At the DFT (r2SCAN) level, SnW₂O₈ in P2/c, No. 13 (at 600 K) shows a κL,a of 4.8 W/mK, a b-axis lattice thermal conductivity of 3.8 W/mK and a lattice thermal conductivity along [001] of 5.0 W/mK.
At the GFN1-xTB (tight binding) level, 6H-SiC (+5.4% shear strain between [11-20] and [1-100]) shows a hole conductivity effective mass (directional harmonic mean) of 0.980 m₀, an E_strain of 14.05 meV per atom and a shear component of the stress tensor of 7.384 GPa. In experiments on unstrained SiC (6H, P63mc), the hole mass is 1 m_e (single overall value).
According to DFT (r2SCAN), KAu(SO₄)₂ in P1̄, No. 2 has a ΔE_hull of 0.0 meV per atom, an atomisation energy per atom of 4.07 eV atom⁻¹, a density ρ of 4.20 g/cm^3 and a formation energy with SOC of -1.330 eV atom⁻¹.
At the DFT (r2SCAN) level, Sr2Cu in C2/m shows a principal component of the electric field gradient at the copper site of -2.87 ×10²¹ V/m², an electric field gradient asymmetry η at the copper nucleus of 0.53, a magnitude of the Cu quadrupole coupling constant of 15.3 MHz and a frequency of the uppermost Cu NQR line of 8.00 MHz.
At the r²SCAN+rVV10 with HSE06 band edges level, a film of CaMg₂N₂(0001) on Ge(111), fit 2 shows a hole barrier from CaMg₂N₂ into Ge of -0.781 eV and an electron barrier from Ge into CaMg₂N₂ of 1.85 eV.
According to DFT (r2SCAN), Ca2La6CoRu in Fm-3m has a principal component of the electric field gradient at the calcium site of 0.00 ×10²¹ V/m², a principal component of the electric field gradient at the lanthanum site of 2.41 ×10²¹ V/m², an electric field gradient asymmetry η at the lanthanum nucleus of 0.00, a magnitude of the La quadrupole coupling constant of 12.0 MHz, a frequency of the uppermost La NQR line of 2.57 MHz and a principal component of the electric field gradient at the cobalt site of 0.00 ×10²¹ V/m².
At the MACE-MPA-0 (machine-learned potential) level, AlB2-type VB2 in P6/mmm (-1.5% uniaxial strain along [0001]) shows an E_strain of 2.650 meV per atom and a stress along the uniaxial loading direction (positive for tension) of -7.370 GPa.
According to r²SCAN+rVV10, K2Tl3GaBr6 in C2/m has a mean Bader basin volume V_Bader of K of 21.4 Å³, a mean Bader basin volume V_Bader of Tl of 33.1 Å³, a mean Bader basin volume V_Bader of Ga of 25.4 Å³ and a mean Bader basin volume V_Bader of Br of 41.3 Å³.
According to r²SCAN+rVV10 with HSE06 band edges, P21/c Co2Al9(001) on P42/mnm GeO2(100) (remark: this method failed a lab check: a barrier's change between two metals on one substrate) has an n-type SBH of -0.0469 eV and a p-type SBH of 3.80 eV.
At the DFT (r2SCAN) level, Zr₆PtSn in Pm3̄, No. 200 shows a volume-specific absorption cross-section σ_abs/V of a small sphere in H₂O (400–700 nm) of 17 μm²/μm³ and a volume-specific absorption cross-section σ_abs/V of a small sphere in H₂O (700–1350 nm) of 2.9 μm²/μm³.
At the rev-vdW-DF2 level, Co2TiSi in Fm-3m shows an E_form of -0.67 eV atom⁻¹. Experiment gives Co2TiSi (Fm-3m) a formation enthalpy of -245 kJ/mol (at 298 K, by direct synthesis calorimetry).
According to DFT (r2SCAN), VCrAl in P3m1, No. 156 has an unscreened Drude ħω_p of 2.59 eV, a smallest principal Drude plasma energy ħω_p of 2.53 eV, a ħω of the lowest plasmon of 18.83 eV, a total solar absorptance of an opaque surface of 46 %, a VLT (10 nm film) of 16 % and a hyperbolic window width of 0.00 eV.
According to DFT (r2SCAN), TeSeO4 in Ima2 (-4.5% biaxial strain in the (100) plane) has a longest Te bond length in the first coordination shell of 2.225 angstrom and a lattice strain perpendicular to the (100) planes of 0.511 %.
According to r²SCAN+rVV10, glassy 75SiO₂–15La₂O₃–10B₂O₃ (mol%) (remark: a learned potential made the glass) has a cv (harmonic, 500 K) of 0.695 J/g·K and a cv (harmonic, 600 K) of 0.737 J/g·K.
At the DFT (r2SCAN) level, Pt7Ag5 in Pmm2 shows a bulk modulus B0 of 185 GPa.
At the r²SCAN+rVV10 level, an antimony dopant on an osmium site (SbOs) in OsBr₄ in Cmmm, No. 65 (1 in 6) (remark: doubtful: the moment doesn't fit the electron count, so bands are partly filled on this k-mesh) shows a net magnetic moment of the simulation cell (spin only) of 2.332 μ_B and a largest local magnetic moment (spin contribution) of 1.425 μ_B.